Computed values

With HSE06, we obtain for Al4BAs3Sb2 in R3m (at 0.5 GPa) a theoretical band gap of 0.0 eV.
Calculations on R3m GeTe(11-20) on P2/c Lu2WO6(001) with r²SCAN+rVV10 yield a work of separation of 0.860 J/m², a shortest distance across of 1.86 Å and an interface dipole of 1.01 eV.
Calculations on BiAgP2S6 in P-1 with r²SCAN and r²SCAN+rVV10 yield a static dielectric constant of 24.
With r2SCAN, we obtain for Na5GeAs3 in P21/c a bulk over shear modulus of 1.82, a longitudinal sound speed of 3.94 km/s, a transverse sound speed of 2.22 km/s, a mean sound speed of 2.47 km/s, a Debye temperature of 258 K and a minimum lattice thermal conductivity of 0.57 W/(m K).
Calculations on O on Br's site in K8At5Br3 in R-3m (in the growth that favours it most) with r²SCAN+rVV10 with HSE06 band edges yield a formation energy with Fermi level in mid gap of 1.42 eV.
Calculations on andalusite (Al2SiO5) with r2SCAN yield a volume of 11 Å³/atom. When it is measured, the volume is 10.70 Å³/atom (298 K, diffraction).
With r²SCAN+rVV10, we obtain for Sn2AgRb3Cl9 in P-3m1 a nearest neighbours (Sn–Cl) of 2.62 Å, a nearest neighbours (Ag–Cl) of 2.63 Å and a nearest neighbours (Rb–Cl) of 3.62 Å.
Calculations on Zr2SrN3 in P-3m1 with r2SCAN yield a formation energy of -1.7 eV/atom.